Calculated properties

* Mg4In7Sn in P-1: DFT-r2SCAN indium 5s density of states at the Fermi energy per eV per indium atom 0.13, indium 5p density of states at the Fermi energy per eV per indium atom 0.34, tin 5s density of states at the Fermi energy per eV per tin atom 0.11, tin 5p density of states at the Fermi energy per eV per tin atom 0.39
* tetragonal TiH2(112) deposited on orthorhombic Si2CN4(100): r2SCAN+rVV10 (remark: this method failed a lab check: work of separation) interfacial work of separation 1.65 J m-2
* KSeH in R3m: r2SCAN+rVV10 CBM effective mass 0.35 m₀
* Nb2PdSe6 in C2/m: r2SCAN+rVV10 σ_abs/V for a small spherical nanoparticle in water at λ = 400–700 nm 9.8 μm²/μm³, σ_abs/V for a small spherical nanoparticle in water at λ = 700–1350 nm 4.2 μm²/μm³
* La2PtZn4Ge3 in P-4m2: DFT-r2SCAN ε_2^inter(3 eV) 17, ε_2^inter(5 eV) 8.4
* CaH2P2O7 (calcium acid pyrophosphate) in C2/c: DFT-HSE06 calculated minimum direct energy gap 7.72 eV, calculated band gap in the presence of spin-orbit coupling 7.70 eV
* Zr2RuPtSb2 in I-42d: DFT-r2SCAN specific heat capacity at constant volume c_V (T = 298 K) 0.196 J/(g K)
* Sm5O4(SeO3)2Cl3 in C2/m: DFT-r2SCAN electron effective mass along the b axis 1.0 m₀, electron effective mass m_e* at 2° from the (001) normal 1.7 m₀, electron effective mass at 2° from the a axis 13 m₀
* BiNpN in P4/nmm: DFT-r2SCAN shortest Np–N bond length 2.29 Å, shortest Bi–Bi distance 3.18 Å
* Cu2Ga2SeS3 in C2, F_Se: r2SCAN with HSE06 band edges ε(+1/-1) − E_v 1.33 eV, E_c − ε(+1/-1) 0.60 eV
* WCrCoIr in Pmmm: DFT-r2SCAN shear modulus of elasticity 134 GPa, E-modulus 335 GPa, Poisson ratio 0.25, density ρ 15.4 g/cm³, bulk modulus B 220 GPa, universal anisotropy factor A_U 1.0
* WTaSi2C4 in P3m1: vdW-DF-cx DOS near E_F (about ±0.2 eV) 0.331 states/eV per atom
* Sr3GaAlGe2 in Imm2: DFT-r2SCAN mean Sr Bader volume 21.7 Å³, mean Ga Bader volume 29.2 Å³, mean Al Bader volume 17.9 Å³, mean Ge Bader volume 41.4 Å³
* AgGa2VO6 in C2/c: DFT-r2SCAN EFG V_zz (Ag) -9.35 ×10²¹ V/m², quadrupole asymmetry parameter for silver 0.73, EFG V_zz (Ga) -4.52 ×10²¹ V/m², quadrupole asymmetry parameter for gallium 0.94, magnitude of e²qQ/h at the Ga site 18.7 MHz, highest nuclear quadrupole resonance frequency of gallium 10.6 MHz
* CdIn4P4Se in R3m: the study of doping limits (r2SCAN, against HSE06's band edges) depth of the n-type pinning level below the bottom of the conduction band -0.201 eV, E_pin(p-type) − E_VBM 0.48 eV
* Mg0.25Zn0.75Te in P63mc, random solid solution: DFT-HSE06 calculated band-gap energy 2.5 eV; vs experimental value: undoped Mg0.25Zn0.75Te (alloy, F-43m): band gap 2.4 eV (UV-vis-NIR transmittance)